Compound; Space group; Case; Functional; Remark; Result; experiment
cesium trichlorostannate (CsSnCl3); I4/mcm; -; DFT (LDA); -; "hole effective mass (harmonic mean over directions) 0.081 m₀; Voigt–Reuss–Hill shear modulus 7.53 GPa; Hill-averaged Young's modulus 20.84 GPa; second-order elastic constant C11 36.61 GPa; second-order elastic constant C12 25.87 GPa"; -
Sc2Sr3O6; I4/mmm; scandium self-interstitial, in the growth regime where the defect forms most readily; r2SCAN with HSE06 band edges; further charges may be stable; formation energy (charge +3, Fermi level at VBM) -6.77 eV; -
Sr4Ba2Sb3O2; I4/mmm; -; r2SCAN+rVV10; -; "R at λ = 450 nm 29 %; R at λ = 550 nm 20 %; R at λ = 633 nm 17 %; R at λ = 650 nm 16 %"; -
Ga3Pd2Ba; Cmcm; -; DFT-r2SCAN; -; "average partial charge on barium by Bader partitioning 1.20 e; average partial charge on palladium by Bader partitioning -0.73 e; average partial charge on gallium by Bader partitioning 0.09 e"; -
SnInPt2Ba; P4/nmm; -; DFT-r2SCAN; -; "width of the photon-energy range with hyperbolic dispersion 0.00 eV; average imaginary part of the interband relative permittivity (800–2500 nm) 38"; -
Mg4CuAg; I422; -; DFT-r2SCAN; -; bulk modulus 58 GPa; -
BaCuSb; P-6m2; -; r2SCAN+rVV10; -; "real dielectric function ε1(633 nm) 3.7; optical dielectric constant (imaginary part, 633 nm) 29"; -
NpOSe; P4/nmm; -; DFT-r2SCAN; -; "volume-specific absorption cross-section σ_abs/V of a small sphere in H₂O (400–700 nm) 13 μm²/μm³; volume-specific absorption cross-section σ_abs/V of a small sphere in H₂O (700–1350 nm) 4.5 μm²/μm³"; -
YLa3O6; R-3; zirconium on the lanthanum site; r2SCAN with HSE06 band edges; -; emission FWHM at 300 K for hole capture in charge state 0 0.63 eV; -
AlRuFeP; Pmm2; 1:1 superlattice; DFT-PBEsol; -; "crystallographic density Dx 6.970 g/cm³; avg. NN distance rNN 2.319 Å; unit cell dimension a 2.868 Å; b lattice parameter 5.003 Å; cell parameter along the c axis 7.135 Å; mean separation ⟨d⟩ between phosphorus and its 8 closest neighbors 2.358 Å"; -
La2RuOsP2O2; P-4m2; -; DFT-r2SCAN; -; "imaginary dielectric function ε2 (interband only) at 0.5 eV 0.39; imaginary dielectric function ε2 (interband only) at 0.75 eV 2.5; imaginary dielectric function ε2 (interband only) at 1 eV 3.5; imaginary dielectric function ε2 (interband only) at 1.25 eV 3.3; imaginary dielectric function ε2 (interband only) at 1.5 eV 4.6; imaginary dielectric function ε2 (interband only) at 2 eV 18"; -
MnZrCa2O6; Fm-3m; with the lattice vectors of Sr2ZrMnO6; HSE06+BSE; -; electron–hole binding energy of the lowest direct excitonic state 1.046 eV; -
Al- or Ga-site Sn at the AlAs-on-GaAs(001) interface; -; 1.56×10¹⁴ atoms/cm²; DFT-HSE06; -; "relative energy (Ga site in bulk-like GaAs vs. main interface site) 0.05 eV; energy at the Ga site in the second atomic layer of GaAs relative to the main interface site 0.05 eV; energy of the Al-site substitutional defect in the first atomic layer on the AlAs side, relative to the primary interface site 0.00 eV; relative energy (Al site in bulk-like AlAs vs. main interface site) -0.03 eV"; -
Zr2Te3SeCl4; Cm; shear strain of +4.5% between the [100] and [010] directions; DFT-PBEsol; doubtful: it relaxed to a cell whose proportions differ from the given one's by over 8%; calculated electronic band gap 0.30 eV; -
Ni2K3F7; I4/mmm; -; r2SCAN+U shifted to the HSE06 gap; -; "static refractive index n(0) 1.48; ε_inf 2.20; 589 nm refractive index 1.49; birefringence Δn at long wavelengths 0.002; birefringence Δn at 589 nm 0.002; constringence 73"; -
EuAuGe; Imm2; -; DFT-r2SCAN; -; magnetization M 2.36 Bohr magnetons per atom; -
CrC3N3H6S6; R-3; -; r2SCAN+rVV10; -; "TC 1.0 K; T_ord (mean field) 1.5 K; Curie–Weiss temperature 1.5 K; magnon bandwidth 0.59 meV"; -
ZrPm2Cs2Se6; C2/m; -; r2SCAN+rVV10; -; electron effective mass m* 0.70 m₀; -
cubic cadmium telluride; -; inner-shell 3d5/2 electrons of Cd atoms; DFT-HSE06; -; core-level binding energy referenced to the VBM 402.15 eV; -
Rb3K4NaCl8; R-3m; -; r2SCAN+rVV10; -; "density of states effective mass for electrons 0.44 m₀; CB effective density of states at 300 K 7.4e+18 cm^-3; CB1–CB2 separation 1.09 eV; effective mass (holes) 3.7 m₀; m*_DOS,h 7.2 m₀; hole effective density of states (Nv) at 300 K 4.8e+20 cm^-3"; -
Ag3Mg2Ca3; P6_3/mcm; -; DFT-r2SCAN; -; "orbital-resolved DOS at EF for Ca 3d (eV⁻¹ per Ca atom) 0.64; orbital-resolved DOS at EF for Ag 4d (eV⁻¹ per Ag atom) 0.028"; -
SnZn2S4; I-42m; -; DFT-r2SCAN; -; bulk modulus 42 GPa; -
Li2Cs2GeO4(001) surface; P-1; Cs-terminated, with O beneath, from the bulk band edges; DFT-r2SCAN; -; conduction band minimum below the vacuum level -1.23 eV; -
Y9Hf2N13; P4/mmm; -; DFT-r2SCAN; -; bulk modulus 162 GPa; -
ordered SrSe0.75S0.25; R-3m; nitrogen on the sulfur site; r2SCAN+rVV10 with HSE06 band edges; -; "zero-phonon energy for electron capture at a centre of charge 0 1.64 eV; relaxation energy for electron capture in charge state 0 0.63 eV; avg. phonon energy (e⁻ capture at q = 0) 19 meV; lower limit of the Huang-Rhys parameter for electron capture at q = 0 33.5; classical ΔEb for nonradiative electron capture at charge 0 0.41 eV; peak emission energy Eem for electron capture at charge 0 (if radiative) 1.01 eV"; -
Zn2Hg2STe3; Pmmm; -; optB88-vdW; doubtful: it includes the strain energy of another functional's geometry; formation enthalpy -0.10 eV atom⁻¹; -
RaCuFeCmO5; P4mm; -; r2SCAN+U; -; "electric field gradient Vzz at Ra 19.1 ×10²¹ V/m²; asymmetry parameter of the electric field gradient at Ra 0.03; electric field gradient Vzz at Cu -9.94 ×10²¹ V/m²; asymmetry parameter of the electric field gradient at Cu 0.00; abs(CQ) for Cu 52.9 MHz; highest nuclear quadrupole resonance frequency of copper 26.4 MHz"; -
Sc3CSbN; P-3m1; -; DFT-r2SCAN; -; "volume-specific absorption cross-section σ_abs/V of a small sphere in H₂O (400–700 nm) 21 μm²/μm³; volume-specific absorption cross-section σ_abs/V of a small sphere in H₂O (700–1350 nm) 5.6 μm²/μm³"; -
RhNaS2; P-3m1; -; DFT-r2SCAN; -; "unit cell dimension a 3.600 Å; cell parameter along the c axis 6.336 Å; crystallographic density Dx 4.436 g/cm³; avg. NN distance rNN 2.516 Å"; -
SiAlTaON glass (18.9 at.% Si, 16.6 at.% Al, 3.1 at.% Ta, 42.9 at.% O and 18.4 at.% N); -; -; DFT-HSE06; a learned potential made the glass; calculated band gap (tail states included) 4.073 eV; -
perovskite gadolinium scandate; -; -; DFT-PBEsol; -; "ε_inf 5.06; ionic contribution to the dielectric constant 23.0; RI 2.25; birefringence magnitude 0.063; sub-bandgap reflectance 0.148; optical polarizability 8.44 Å³ per formula unit"; GdScO3 (Pnma): refractive index = 2.17 (film, ellipsometry at 400 nm)
Pm-3m Ti3AlN(100) on Fm-3m Au(100), fit 2; -; -; r2SCAN+rVV10; -; "ideal work of separation 3.86 J m⁻²; shortest interfacial contact distance 2.74 Å; V_CPD -1.08 eV"; -